{"formula": "baddeleyite-type tantalum oxynitride", "xc": "r2SCAN meta-GGA", "maximum directional lattice thermal conductivity at 300 K from the Boltzmann transport equation with r2SCAN [W m⁻¹ K⁻¹]": 25.20}
{"formula": "RbV₅S₈", "sg": "Cm", "case": "T/K = 600", "xc": "r2SCAN meta-GGA", "median vg (heat carriers, highest-κ direction) [km s⁻¹]": 2.0, "median τ of heat-carrying phonons along the κ_max direction [ps]": 3.5}
{"formula": "Hf₄GaAsN₂", "sg": "P6̄m2", "xc": "r2SCAN meta-GGA", "N(EF) with SOC [per eV per atom]": 0.33}
{"formula": "Ta₂PtPd", "sg": "Cmmm", "case": "+1% (001) biaxial strain", "xc": "optB88-vdW", "lowest optical-branch frequency at the BZ center (negative for an imaginary mode) [1/cm]": 59.55}
{"formula": "RuAlO₃", "sg": "R3̄", "xc": "SevenNet-0 (machine-learned potential)", "lowest optical-branch frequency at the BZ center (negative for an imaginary mode) [1/cm]": -103.7}
{"formula": "VRh₂Ir", "sg": "Cmcm", "xc": "r2SCAN meta-GGA", "partial DOS of V 3d states at EF per eV and V atom": 0.39, "partial DOS of Rh 4d states at EF per eV and Rh atom": 0.43, "partial DOS of Ir 5d states at EF per eV and Ir atom": 0.45}
{"formula": "RuSi₄P₄", "sg": "P1", "case": "C incorporated on the P sublattice, Wyckoff site 1a, (x, y, z) = (0.77, 0.64, 0.56), atomic chemical potentials minimizing the defect formation energy", "xc": "r2SCAN with HSE06 band edges", "formation energy at the VBM for charge state +1 [eV]": 2.64, "formation energy at the VBM for charge state 0 [eV]": 2.42, "formation energy at the VBM for charge state -1 [eV]": 2.48}
{"formula": "Ra₃Fe₂O₈", "sg": "R3̄m", "xc": "r2SCAN+U", "E above hull [meV atom⁻¹]": 99, "calculated density [g/cm^3]": 7.04, "DFT+SOC formation energy [eV/atom]": -2.013}
{"formula": "trigonal CaMg₂N₂ (101̄1)/orthorhombic Ba₂ZnBi₂ (010) heterojunction", "xc": "r2SCAN+rVV10 with HSE06 band edges", "valence band offset of the film with respect to the substrate [eV]": -1.75, "conduction band offset of the film with respect to the substrate [eV]": 1.53}
{"formula": "ZnTe (zinc telluride)", "sg": "R3m", "xc": "DFT (PBEsol)", "remark": "doubtful", "static relative permittivity": 11, "experimental value": "ZnTe (F-43m): static permittivity = 10.1 (300 K)"}
{"formula": "BiCuSF₂", "sg": "Cmcm", "xc": "r2SCAN with spin–orbit coupling", "undoped a-axis Seebeck coefficient at 900 K [μV K⁻¹]": -622, "b-axis Seebeck coefficient αb (undoped, T = 900 K) [μV K⁻¹]": -905, "intrinsic Seebeck coefficient along the c axis at 900 K [μV K⁻¹]": 160}
{"formula": "Mg₄Zn₃CdTe₈", "sg": "C2", "xc": "r2SCAN+D3(BJ)", "hole conductivity effective mass (directional harmonic mean) [m_e]": 0.344}
{"formula": "Zr₂Ni₃", "sg": "Cmce", "xc": "r2SCAN+rVV10", "calculated bandgap energy [eV]": 0.0}
{"formula": "NaCu₃O₂", "sg": "P2", "xc": "HSE06 hybrid DFT", "calculated bandgap energy [eV]": 2.4}
{"formula": "fcc Co (100) deposited on fcc Cu (100), lattice match 2", "xc": "r2SCAN+rVV10", "work of separation [J m-2]": 4.38, "shortest film–substrate distance [Å]": 2.53, "work function difference (film minus the substrate) [eV]": -0.143}
{"formula": "LaAgZnAl2", "sg": "I-4m2", "xc": "r2SCAN meta-GGA", "bulk modulus B0 [GPa]": 79}
{"formula": "Sc₄SbS₃", "sg": "P6₃/mmc", "xc": "r2SCAN meta-GGA", "Sb-site Vzz [×10²¹ V/m²]": -3.75, "quadrupole asymmetry parameter for antimony": 0.00, "Sb quadrupolar coupling constant CQ (absolute value) [MHz]": 49.2, "highest-frequency Sb NQR line [MHz]": 14.8}
{"formula": "Na3Cr3TiO8", "sg": "R-3m", "xc": "r2SCAN+U shifted to the HSE06 gap", "direct absorption onset at α = 1 μm⁻¹ [eV]": 4.26, "calculated onset–gap separation (E_onset − E_gap) [eV]": 0.22, "direct absorption onset at α = 10 μm⁻¹ [eV]": 4.60, "direct optical absorption coefficient α at λ = 589 nm [per μm]": 0.00, "maximum theoretical PV efficiency for a 0.5-micrometer-thick absorber (direct absorption only) [%]": 0.0}
{"formula": "W (111)/single-layer ZrSe₂ junction", "xc": "r2SCAN+rVV10", "remark": "the sheet didn't stay whole", "Wad (unrelaxed) [J m-2]": 2.20, "interfacial separation d_int [Å]": 1.86, "contact work function [eV]": 4.20, "sheet-induced vacuum level shift [eV]": 0.884}
{"formula": "amorphous SiO₂/largely crystalline HfO₂ with an oxide layer whose cations are 50% Dy and 50% Nd", "xc": "r2SCAN meta-GGA", "remark": "a learned potential made the glass", "Vth change [V]": -0.592, "thickness increment Δt [Å]": 2.647, "energy relative to the crystalline oxide, normalised per cation [eV]": -0.237}
{"formula": "PtIn₆Bi₂", "sg": "P6̄2m", "xc": "r2SCAN+rVV10", "ρλ along the worst axis [×10⁻¹⁶ Ω m²]": 20.5}
{"formula": "K₃Cd₂RhO₆", "sg": "C2/m", "xc": "r2SCAN meta-GGA", "average volume of potassium atoms by Bader partitioning [Å^3]": 17.2, "average volume of cadmium atoms by Bader partitioning [Å^3]": 15.0, "average volume of rhodium atoms by Bader partitioning [Å^3]": 10.7, "average volume of oxygen atoms by Bader partitioning [Å^3]": 13.1}
{"formula": "PdAsO4·H2O", "sg": "C2/c", "xc": "r2SCAN meta-GGA", "occupation n_4d per Pd atom": 8.1, "mean energy of the filled palladium 4d states measured from the valence band edge [eV]": -2.88, "occupation n_1s per H atom": 0.4, "mean energy of the filled hydrogen 1s states measured from the valence band edge [eV]": -7.96, "occupation n_4s per As atom": 0.5, "mean energy of the filled arsenic 4s states measured from the valence band edge [eV]": -9.40}
{"formula": "ZnNiFeF₆", "sg": "P4₂nm", "xc": "r2SCAN+U", "root mean square atomic displacement (F, ∥ c, 298 K) [Å]": 0.091, "rms displacement of F perpendicular to c at 298 K [Å]": 0.111}
{"formula": "W₂Si", "sg": "Fddd", "xc": "optB86b-vdW", "formation energy from the elements [eV/atom]": -0.1}
{"formula": "AlB4N5", "sg": "I-4", "case": "-3% uniaxial strain along [001]", "xc": "DFT (PBEsol)", "conduction-band effective mass [m_e]": 0.46}
{"formula": "Nb₄Mo₃Ir₂", "sg": "P3̄m1", "xc": "HSE06 hybrid DFT", "remark": "doubtful: it includes the strain energy of another functional's geometry", "formation energy from the elements [eV/atom]": -0.3}
{"formula": "Y₂NiN₂", "sg": "I4/mmm", "xc": "r2SCAN meta-GGA", "average imaginary part of the interband relative permittivity (800–2500 nm)": 23}
{"formula": "pyrolusite (manganese dioxide)", "xc": "r2SCAN+U", "formation energy from the elements [eV/atom]": -1.8, "experimental value": "formation enthalpy = -520 kJ/mol (298 K, Kubaschewski thermochemical tables)"}
{"formula": "BiMnS2Br", "sg": "C2/m", "case": "at 300 K", "xc": "r2SCAN meta-GGA", "frequency below which phonons contribute 50% of κL [1/cm]": 32, "frequency below which phonons contribute 90% of κL [1/cm]": 124}
{"formula": "TaIrCuAl", "sg": "F4̄3m", "xc": "r2SCAN meta-GGA", "V/N [Å³ per atom]": 15}
{"formula": "LiTlDyCl5", "sg": "C2/c", "xc": "r2SCAN+rVV10", "effective mass of electrons at an angle of 5° to [101̄] [m_e]": 0.83, "effective mass of electrons at an angle of 13° to [101] [m_e]": 2.8, "effective electron mass in the b direction [m_e]": 5.7}